Compound & Space group & System & Theory & Remark & Result & experimental value \\
\hline
TaNi$_2$Te$_2$Se & P2$_1$/m, monoclinic & - & HSE06 & - & calculated band-gap energy (incl. SOC) 0.00 eV & - \\
SrLuGe$_4$N$_7$ & P6$_3$mc, hexagonal & - & r²SCAN & - & m* of holes parallel to the (001) plane 5.3 m_e; m$_h$* along c 1.1 m_e & - \\
anti-Ruddlesden-Popper Ca$_4$Sb$_2$O & - & Sb-site C & r2SCAN+rVV10 with HSE06 band edges & - & no-phonon line energy for electron trapping by the defect in charge state 0 1.08 eV; reorganisation energy λ for electron capture by a centre of charge 0 0.38 eV; mean phonon energy E$_{ph}$ for capture of an electron by the 0 charge state 29 meV; lower-bound estimate of the Huang–Rhys parameter S for electron trapping in charge state 0 13.1; classical ΔE$_b$ for nonradiative electron capture at charge 0 0.32 eV; luminescence peak if a centre of charge 0 captures an electron radiatively 0.70 eV & - \\
Rb$_3$K$_3$Hg$_3$TeSe$_2$ & Imm2, orthorhombic & - & PBEsol+D3 & doubtful & hole effective mass (harmonic mean over directions) 0.647 m_e & - \\
Nb-V-Fe compound Nb$_3$V$_3$Fe$_2$ & Fmmm, orthorhombic & Fmmm atomic arrangement with 75% mixed pairs & RPA@r2SCAN & - & ΔH$_f$ 0.0 eV per atom & - \\
Si$_5$Ge$_6$C & Pm, monoclinic & external pressure of 6 GPa & HSE06 & - & calculated band-gap energy 0.0 eV & - \\
Ce2Ir7 & R-3m & - & r²SCAN & - & N_5d(E$_F$) of Ce in states/(eV·Ce atom) 0.32; N_4f(E$_F$) of Ce in states/(eV·Ce atom) 1.03; N_5d(E$_F$) of Ir in states/(eV·Ir atom) 0.69 & - \\
HfAgAuIn & F-43m & - & r²SCAN & - & calculated band-gap energy (incl. SOC) 0.00 eV & - \\
In$_4$PAsSb$_2$ & P3m1, trigonal & (11$\bar{2}$0)-oriented surface, slab thickness = 11.0 Å & optB88-vdW & doubtful: it includes the strain energy of another functional's geometry & E$_{surf}$ 0.4 J/m2 & - \\
bismuth ruthenium oxide (Bi$_2$RuO$_5$) & P2$_1$/c, monoclinic & - & r²SCAN & - & energy separation to the next valence band of the same spin 0.00 eV & - \\
scandium titanium nitride (Sc$_8$Ti$_7$N$_{14}$) & R$\bar{3}$m, rhombohedral & - & r²SCAN & - & compression modulus 235 GPa & - \\
Ca-Mg-In compound Ca$_2$MgIn$_9$ & P4/mmm, tetragonal & - & r²SCAN & - & electronic DOS at the Fermi energy 0.43 per eV per atom & - \\
cesium lead arsenide (CsPbAs) & R3m, rhombohedral & - & r2SCAN+rVV10 shifted to the HSE06 gap & - & calculated energy difference ΔE (absorption onset minus band gap) 0.19 eV; energy at which direct absorption first reaches 10 per micrometre 1.67 eV; 589 nm absorption coefficient due to k-conserving transitions 18 per μm; photovoltaic efficiency limit of a 0.5 μm film from direct optical transitions 21.9 % & - \\
Sr2MgPd4Sb3 & P-4m2 & - & r²SCAN & - & ΔH$_f$ -0.9 eV per atom & - \\
La6US12 & No. 148 & - & r2SCAN+rVV10 & - & V/N 27 Å^3/atom & - \\
titanium tin tantalum sulfide (TiSn$_2$TaS$_8$) & P2/m, monoclinic & 2D sheet, 2 layers thick & rVV10 & doubtful: the cells may differ in a second way, such as a distortion that only some of them made, so their differences needn't come from the stated change & cleavage energy E$_{cl}$ 0.4 J/m2 & - \\
ZrTa2Nb3 & P4/mmm & (110) surface, 7.0 Å film & r²SCAN & - & mean nearest-neighbour (NN) spacing 2.784 Å; z$_{max}$ − z$_{min}$ of the slab's atomic positions 4.719 Å; closest atom–atom distance 2.720 Å & - \\
LiSi & I41/a & - & r²SCAN & - & modulus of elasticity in shear 40.6 GPa; E-modulus 98.0 GPa; lateral contraction ratio ν 0.21; density ρ 1.87 g/cm³; bulk modulus −V(∂P/∂V) 55.7 GPa; universal anisotropy index A^U 0.41 & density 1.852 g/cm³ \\
inverse trirutile Cr$_2$TeO$_6$ & - & - & GW (G0W0@r2SCAN) & - & calculated minimum direct energy gap 3.03 eV; calculated band-gap energy (incl. SOC) 3.03 eV; VBM quasiparticle weight Z 0.72; Z$_{CBM}$ 0.77 & - \\
cobalt iron sulfide (Co$_2$FeS$_4$) & Fd$\bar{3}$m, cubic & - & r²SCAN & - & magnetic moment 0.0 μB/atom & - \\
LaGaAl2 & Ama2 & - & r²SCAN & - & plasma frequency 3.43 eV; Fermi velocity v$_F$ (rms) 5.40 ×10⁵ m/s; ρ$_0$ × λ 24.4 ×10⁻¹⁶ Ω m²; smallest intraband plasma frequency 2.68 eV; Drude plasma energy (maximum over directions) 4.54 eV; resistivity–mean free path product along the best axis 14.2 ×10⁻¹⁶ Ω m² & - \\
defect chalcopyrite CdAl$_2$Te$_4$ & - & - & r2SCAN+rVV10 and r2SCAN & signs depend on the cell's orientation & piezoelectric matrix element e$_{14}$ (stress-charge form) 0.13 C m⁻²; piezoelectric matrix element e$_{15}$ (stress-charge form) -0.02 C m⁻²; piezoelectric matrix element e$_{31}$ (stress-charge form) -0.01 C m⁻²; piezoelectric matrix element e$_{36}$ (stress-charge form) 0.12 C m⁻² & - \\
4H-SiC channel with an amorphous Nd$_2$Zr$_2$O$_7$ dielectric & - & - & r2SCAN with hybrid band edges & a learned potential made the glass; 4f levels left out & valence band offset (hole barrier) 2.079 eV & - \\
In(101) on a corundum-structured Al$_2$O$_3$(01$\bar{1}$2) substrate & - & - & r2SCAN+rVV10 with HSE06 band edges & - & n-type Schottky barrier 3.60 eV & - \\
rhodium telluride (RhTe$_2$) & C2/m, monoclinic & - & r²SCAN & - & V/N 24 Å^3/atom & RhTe2 (Pa-3): volume 22.27 Å³/atom (diffraction) \\
Al$_2$MgO$_4$ glass & - & N at an interstitial site, mean of the individual site values & HSE06 & this method missed its lab check; a learned potential made the glass; often inside a band & 0 → -1 charge transition level above the valence band top, atoms fixed in the relaxed structure of charge state 0 5.13 eV; energy separation from the vertical 0 → -1 level up to the conduction band edge 0.04 eV; -2 → -3 charge transition level above the valence band top, atoms fixed in the relaxed structure of charge state -2 5.43 eV; energy separation from the vertical -2 → -3 level up to the conduction band edge -0.25 eV & - \\
Rh-Au-Al compound Rh$_2$AuAl & P4/mmm, tetragonal & - & r²SCAN & - & imaginary dielectric function ε$_2$ (interband only) at 3 eV 12; imaginary dielectric function ε$_2$ (interband only) at 5 eV 5.1 & - \\
Cu2V3(P5TeO20)(PO4) & P1 & - & r2SCAN+U & - & elastic constant C$_{44}$ 47.0 GPa; elastic constant C$_{55}$ 46.9 GPa; elastic constant C$_{66}$ 60.3 GPa; elastic constant C$_{14}$ 3.1 GPa; elastic constant C$_{15}$ 24.5 GPa; elastic constant C$_{16}$ -1.9 GPa & - \\
rubidium promethium holmium sulfide (Rb$_4$Pm$_3$HoS$_8$) & R$\bar{3}$m, rhombohedral & - & r2SCAN+rVV10 & - & electron density-of-states effective mass 0.88 m_e; 300 K effective density of conduction-band states N$_C$ 2.1e+19 cm⁻³; energy separation to the next conduction band 0.02 eV; hole eff. mass 0.90 m_e; hole DOS effective mass 1.8 m_e; N$_v$ at room temperature 6e+19 cm⁻³ & - \\
Ca-Ir compound Ca$_5$Ir$_2$ & C2/c, monoclinic & - & r²SCAN & - & 5d-projected electron count per Ir site in the occupied bands 8.9; mean energy of the filled iridium 5d states measured from the Fermi level -1.72 eV & - \\
thallium silver calcium chloride (TlAg$_2$CaCl$_8$) & P2/m, monoclinic & - & r2SCAN+rVV10 & - & modulus of the calcium nuclear quadrupole coupling e²Qq/h 0.689 MHz; highest Ca NQR frequency 0.133 MHz & - \\
Ba$_2$SrZr$_2$HfO$_9$ & P$\bar{3}$m1, trigonal & - & GW (G0W0@r2SCAN) & - & calculated band-gap energy 5.0 eV & - \\